According to r2SCAN meta-GGA, ScCo₂Al₁₀ (space group Cmcm, #63) has a 3d-projected electron count per Sc site in the occupied bands of 2.0, an occupied Sc 3d band centre relative to EF of -2.22 eV, a 3d-projected electron count per Co site in the occupied bands of 8.1, an occupied Co 3d band centre relative to EF of -2.27 eV, a 3p-projected electron count per Al site in the occupied bands of 2.2 and an occupied Al 3p band centre relative to EF of -4.53 eV.

According to r2SCAN meta-GGA, Ba4GeP (space group I41/amd) has a magnetic moment on the barium atom of 0.05 μ_B and a magnetic moment on the germanium atom of -0.05 μ_B.

At the r2SCAN with HSE06 band edges level, a Br-for-S substitution (Br(S)) in K₂ZnSb(SH)S₃ (space group P1̄, #2) (site 2i at 0.01 0.8 0.29, in equilibrium with the phases into which the crystal would decompose) shows a formation energy with the Fermi level at midgap of 1.69 eV.

According to diffusion Monte Carlo on cohesion (with LDA's fixed nodes, against r2SCAN+rVV10), Ba₂AsCl (space group R3̄m, #166) has a ΔE_coh (DMC − DFT) of -0.22 eV per atom.

At the HSE06 hybrid DFT level, Li₇TcO₆ (space group R3, #146) shows a computed band gap of 1.36 eV.

According to r2SCAN meta-GGA, the 193Ir Mössbauer parameters of W₂RuIr (space group Pmma, #51) has an isomer shift at Ir nuclei with respect to a metallic Ir absorber of 0.98 mm/s.

At the r2SCAN meta-GGA level, Ca₂MgO₃ (space group Immm, #71) shows an electric field gradient (EFG) Vzz at calcium nuclei of 0.90 ×10²¹ V/m², a Ca quadrupolar asymmetry parameter ηQ of 0.26, an abs(CQ) for Ca of 0.891 MHz, a highest zero-field quadrupole resonance frequency of the Ca nuclei of 0.190 MHz, an electric field gradient (EFG) Vzz at magnesium nuclei of 1.29 ×10²¹ V/m² and a Mg quadrupolar asymmetry parameter ηQ of 0.57.

At the SevenNet-0 (machine-learned potential) level, Ag₂POF₅ (space group Imm2, #44) shows a lowest q = 0 optical phonon frequency ν_opt (minus sign if imaginary) of -25.07 cm⁻¹.

According to r2SCAN+rVV10, In4GaBi3 (space group C2/m) has a ħω_p (intraband, unscreened) of 6.61 eV, a lowest principal unscreened plasma frequency of 5.22 eV, a lowest plasmon energy of 12.25 eV, a −ε1/ε2 at 633 nm of 1.3, a total solar absorptance of an opaque surface of 17 % and a light transmittance τv of a 10 nm layer of 14 %.

According to r2SCAN meta-GGA, SrGaSbO (space group P63mc) has a rigidity modulus of 31.4 GPa, a modulus of elasticity in tension of 78.5 GPa, a negative ratio of transverse to axial strain of 0.25, a crystal density of 5.16 g cm⁻³, a B of 51.0 GPa and a universal anisotropy index A^U of 0.25.

According to r2SCAN+rVV10, CsLiCeCl₆ (space group P3̄1c, #163) has an abs(CQ) for Li of 0.014 MHz, a highest zero-field quadrupole resonance frequency of the Li nuclei of 0.007 MHz, an electric field gradient (EFG) Vzz at cerium nuclei of 0.55 ×10²¹ V/m², a Ce quadrupolar asymmetry parameter ηQ of 0.00, an electric field gradient (EFG) Vzz at chlorine nuclei of 3.37 ×10²¹ V/m² and a Cl quadrupolar asymmetry parameter ηQ of 0.61.

According to HSE06 hybrid DFT, a S-for-Ga substitution (S(Ga)) in a-GaO (atomic ratio Ga:O = 40:60) (remark: this method missed its lab check; a learned potential made the glass; often inside a band) has a standard deviation over sites of the vertical charge transition level above the VBM, charge +2 to +3 of 0.30 eV.

According to HSE06 hybrid DFT, Ti₂RuNiAs₂ (space group I4̄2d, #122) has an E_f of -0.91 eV per atom.

According to r2SCAN+rVV10 shifted to the HSE06 gap, ScUS₄ (space group C2/m, #12) has a long-wavelength limit of the optical refractive index n∞ of 2.55, an ε_inf of 6.51, a 589 nm refractive index of 2.80, a birefringence Δn at long wavelengths of 0.439, a Δn(589 nm) of 0.612 and a direct absorption onset at α = 1 μm⁻¹ of 2.34 eV.

At the r2SCAN meta-GGA level, La₃Pd₂CuAl₃ (space group P6̄2m, #189) shows a 11 component of the elastic stiffness tensor in Voigt notation of 103 GPa, a 12 component of the elastic stiffness tensor in Voigt notation of 52.9 GPa, a 13 component of the elastic stiffness tensor in Voigt notation of 65.9 GPa, a 33 component of the elastic stiffness tensor in Voigt notation of 151 GPa and a 44 component of the elastic stiffness tensor in Voigt notation of 49.4 GPa.

At the r2SCAN meta-GGA level, Cu₃BSe₄ (space group I4̄2m, #121) shows an interband ε2 at 3 eV of 0.24 and an interband ε2 at 5 eV of 8.5.

According to HSE06+BSE, cobalt metaborate (space group C2/c, #15) (remark: not the ground state; doubtful: a single step from semilocal orbitals may not be sound here) has a ground-state direct-exciton binding energy of 1.275 eV, an excitation energy of the lowest-lying bright excitonic state of 2.811 eV and a n(589 nm) with excitonic effects of 2.313.

According to WC, PdCu₃ (space group Pmm2, #25) has a density of states N(E) averaged over approximately EF ± 0.2 eV of 0.326 states/eV per atom and a Fermi velocity averaged over the Fermi surface of 7.037 10⁵ m/s.

According to r2SCAN+rVV10, P-3m1 TiSe2(0001) on Fm-3m ZrB12(111) has a work of separation (WoS) of 0.898 J/m², a shortest film–substrate distance of 2.05 angstrom and a Φ(TiSe₂) − Φ(ZrB₁₂) of 0.0930 eV.

At the r2SCAN+U level, Mg3VO4 (space group Cmmm) (at 600 K) shows a κph of 14 W/mK, a κL (isotopically pure) of 14 W/mK, a lattice thermal conductivity at a grain size of 100 nm of 9.7 W/mK, a lattice thermal diffusivity αL of 3.4 mm²/s, a constant-volume heat capacity of 4.04 MJ/(m³ K) and an anharmonic phonon line width in % of frequency (heat-capacity-weighted average) of 1.9.

At the r2SCAN+rVV10 and r2SCAN level, Ga(NH₃)F₃ (space group Aem2, #39) shows a directionally averaged high-frequency permittivity of 2.29.

At the r2SCAN+rVV10 level, PbO (001) (litharge type) with a CuAu (101) overlayer shows a metal–substrate distance of 2.71 angstrom.

According to r2SCAN meta-GGA, largely disordered Al₃Be on a-ZrO₂, with 4.5 O/nm² at the interface (remark: a learned potential made the glass) has a metal work function after separation from the dielectric of 4.475 eV.

According to HSE06 hybrid DFT, Cs₃AuGe₄ (space group Pmmn, #59) (temperature: 300) has a κL along the highest-κL direction (BTE, HSE06, 300 K) of 0.53 W/mK, an average isotopically pure lattice thermal conductivity at 300 K (BTE, HSE06) of 0.36 W/mK, a proportion of heat-carrying phonon scattering due to 4-phonon interactions at 300 K (Peierls-Boltzmann equation, HSE06 hybrid functional) of 18.7 %, a phonon MFP at 50% of cumulative κL at 300 K from the HSE06 Boltzmann transport equation of 9.8 nm, a 300 K lattice thermal conductivity (LTC) along a from the Peierls–Boltzmann equation using HSE06 of 0.30 W/mK and a phononic thermal conductivity κph parallel to the crystallographic b axis at 300 K from the BTE at the HSE06 level of 0.24 W/mK.

According to r2SCAN with the coupling to phonons, LuMgPb (space group I4/mmm, #139) has an electronic specific heat coefficient γ calculated with r2SCAN of 2.30 mJ/(mol K²).

According to r2SCAN+rVV10, P-4m2 AlGaAs2(100) [zincblende (110)] on I-42d CdSnP2(110) has a work of separation (WoS) of 1.83 J/m², a shortest film–substrate distance of 2.34 angstrom and an interfacial dipole shift of -0.0283 eV.

In experiments on unstrained Ti6O (P-31m), the volume is 15.43 Å³/atom (diffraction). At the r2SCAN-L level, Ti₆O (space group P3̄1m, #162) (+1.2% uniaxial strain along [0001]) shows a cell volume per atom of 15.3 Å³ per atom.

At the r2SCAN meta-GGA level, Cs3ZrF7 (space group Cm) shows a 5p-projected electron count per Cs site in the occupied bands of 5.9, a mean energy of the filled cesium 5p states measured from the valence band edge of -5.31 eV, a 4d-projected electron count per Zr site in the occupied bands of 1.5, a mean energy of the filled zirconium 4d states measured from the valence band edge of -2.78 eV, a 2p-projected electron count per F site in the occupied bands of 5.7 and a mean energy of the filled fluorine 2p states measured from the valence band edge of -1.71 eV.

At the r2SCAN+rVV10 with HSE06 band edges level, interstitial H (Hᵢ) in Ga₂TeS₄ (space group I4/m, #87) (remark: further charges may be stable) shows a ZPL position for hole capture by a center of charge -1 of 1.50 eV, a reorganisation energy λ for hole capture by a centre of charge -1 of 0.86 eV, a PL band maximum ħω_max for radiative capture of a VBM hole in charge state -1 of 0.64 eV and a FWHM at 300 K of the luminescence from hole capture by a centre of charge -1 of 0.59 eV.

At the r2SCAN meta-GGA level, Na₂LiCeF₈ (space group P2/m, #10) shows a magnetic moment of 0.00 μ_B/atom.

At the r2SCAN+U level, Ba₂Cu₂F₇ (space group P1̄, #2) shows a magnetic moment on the copper atom of 0.41 μ_B.

According to r2SCAN meta-GGA, Sr₂ScAlO₅ (space group Ima2, #46) has an energy above the convex hull of 0.0 meV per atom, a crystal binding energy relative to isolated atoms of 6.23 eV per atom and a crystal density of 4.39 g cm⁻³.